Simulation summary

When Sn2O4Se in P2_1/c is calculated with r2SCAN+rVV10, the atomic volume is 13.6 A^3/atom. We ran r2SCAN+rVV10 on Ag2GeO3 in P4_2/n and found that its atomic volume is 14.3 A^3/atom. When unstrained C4N5S3 (P-1) is measured, the volume is 14.26 Å³/atom (293 K, diffraction). We ran r2SCAN+D4 on C4N5S3 in P-1 (+2% uniaxial strain along [010]) and found that its atomic volume is 13.7 A^3/atom. We ran r2SCAN meta-GGA on In2Ti2O7 in C2/m (+1% biaxial strain in the (001) plane) and found that its atomic volume is 13.9 A^3/atom. We ran HSEsol on Ag16Mg7PdSi8Se32 in P1 and found that its atomic volume is 24.3 A^3/atom. We ran r2SCAN+rVV10 on CuOsCl6 in C2/m and found that its atomic volume is 22.8 A^3/atom. When Hg3BeS4 in Amm2 is calculated with DFT (PBEsol), the atomic volume is 22.3 A^3/atom. We ran r2SCAN meta-GGA on Y3NiPt2In3 in P-62m and found that its atomic volume is 21.0 A^3/atom.